Calculated properties

With r2SCAN+U, we obtain for Ac2ScCrO6 (P2_1/c) a ΔE to next VB (same spin) of 0.04 eV.

With r2SCAN+U, we obtain for NaTl2TiF6 (I4/mmm) a Nv at room temperature of 1.3e+21 per cm³ and a ΔE to next VB (same spin) of 2.94 eV.

Calculations on the Bi(01-12)–1L-antimonene interface with r2SCAN+rVV10 yield an energy per unit area to separate the interface into unrelaxed slabs of 0.345 J/m², an interface distance d of 3.48 Å, a contact work function of 4.14 eV and a vacuum-level shift ΔE_vac upon sheet adsorption of 0.0382 eV.

Calculations on Y3ScO6 (Cmc2_1) with r²SCAN yield a ΔE_hull of 66 meV per atom, a cohesive energy of 7.15 eV per atom and a volumetric mass density of 5.02 g/cc.

With r2SCAN+rVV10 shifted to the HSE06 gap, we obtain for Rb6H2ICl3 (C2/m) a n∞ of 1.59, an electronic contribution to the dielectric constant of 2.54, a RI at 589 nm of 1.62, a Δn (long-wavelength limit) of 0.005, an optical anisotropy Δn (589 nm) of 0.006 and an Abbe value of 28.

With HSE06 + SOC, we obtain for valence-band holes in LaSnF7 (P2_1/c) (remark: The holes are so heavy that they may hop rather than move in bands, which the calculation assumes) a maximum PF/τ at room temperature of 4.1 ×10¹⁰ W/(m K² s), a maximum PF/τ at 600 K of 4.1 ×10¹⁰ W/(m K² s) and a maximum PF/τ at 900 K of 5.0 ×10¹⁰ W/(m K² s).

Calculations on amorphous ZrO2-TeO2 (42 mol% ZrO2, balance TeO2) with r2SCAN+rVV10 (remark: a learned potential made the glass) yield a gravimetric density of 5.262 g/cc, an elastic modulus of 61.472 GPa, a ⟨CN_cation⟩ of 4.940, an average bond distance of 2.049 Å and a ΔEf of -2.164 eV per atom.

Calculations on the Vac_O defect in Cu2SiO3 (Imm2) (site 4d at 0 0.13 0.25, in the growth that favours it most) with r2SCAN with HSE06 band edges (remark: further charges may be stable; By its imaginary polar vibration the perfect crystal would distort at 0 K, and these numbers are for the undistorted form) yield a charge-state 0 formation energy (EF at the VB maximum) of 1.82 eV.

Calculations on Y8As3S4 (C2/m) with r²SCAN yield a magnetic moment of 0.00 μB/atom.

Calculations on CsGa3(SeO3)2F6 (P63mc) with r²SCAN yield a constant-volume specific heat capacity at 298 K of 0.499 kJ/(kg K).

Calculations on Ca(NH3)2(BH4)2 (Pbcn) with r2SCAN and r2SCAN+rVV10 yield a static dielectric constant of 4.8.

With SevenNet-0 (machine-learned potential), we obtain for the β-cristobalite-type germania(1 1 0) surface (I-42d) (5.4 Å film) a surface energy of 1.35 J/m².

Calculations on Al3AsSb2 (P3m1) (at 2 GPa) with HSE06 yield a calculated smallest direct gap of 1.202 eV.

Calculations on FeOsO4 (I4_1md) with r2SCAN+U yield a calculated electronic band gap of 0.15 eV.

With PET-OMAD-S (machine-learned potential), we obtain for Mg2Y6Ga3Si (I4mm) a shear modulus (VRH average) of 25.79 GPa, an isotropic Young's modulus in the Voigt–Reuss–Hill (VRH) scheme of 67.23 GPa, an ω_max(Γ) of the simulation cell of 250.3 cm^-1, a mixing energy relative to MgY3Ga2 and MgY3Si2 in the P4/mmm structure of -8.096 meV per atom, a ν_VRH of 0.303 and a speed of sound (longitudinal, polycrystalline) of 4.317 km/s.

With r²SCAN, we obtain for Sr3Zn2In (Cmmm) an intensity reflection coefficient at 450 nm of 63 %, an intensity reflection coefficient at 550 nm of 61 %, an intensity reflection coefficient at 633 nm of 61 % and an intensity reflection coefficient at 650 nm of 61 %.

With HSE06, we obtain for C20H19N (P-1) a calculated electronic band gap of 3.99 eV.

Calculations on Ce2PuS6 (Immm) with r²SCAN yield a magnitude of the spin contribution to the plutonium magnetic moment in the presence of SOC of 3.91 Bohr magnetons.

Calculations on CsPmCr2O8 (P-3m1) with r²SCAN yield an effective hole mass parallel to the ab plane of 3.3 m_e and a hole effective mass along c of 19 m_e.

Calculations on KUBr5 (C2/c) with HSE06 yield a largest magnitude of the magnetisation integrated over one U-centred atomic sphere of 1.94 Bohr magnetons.

Calculations on LuRh3C (Pm-3m) with r²SCAN yield an absorptive part of the interband relative permittivity at 3 eV of 16 and an absorptive part of the interband relative permittivity at 5 eV of 12.

Calculations on a random substitutional alloy of Fe0.233Nb0.767B (Cmcm) with r²SCAN yield a formation enthalpy of -0.62 eV per atom.

Calculations on Bi2OS2 (P4/nmm) (+1.5% biaxial strain in the (110) plane) with HSE06+D3 yield a lattice constant a of 3.948 Å, a unit-cell edge length c of 14.18 Å, a volumetric mass density of 7.489 g/cc, a mean NN distance of 2.492 Å, a shortest S–neighbor distance in the first coordination shell of 2.499 Å and a d_max from S to its first coordination shell of 2.847 Å. As measured, unstrained Bi2OS2 (P4/nmm) has a = 3.961, c = 13.808 Å (powder XRD).

With r²SCAN, we obtain for K4GaAl2Si3O12Br (Cc) an average volume per atom of 17.8 A^3/atom.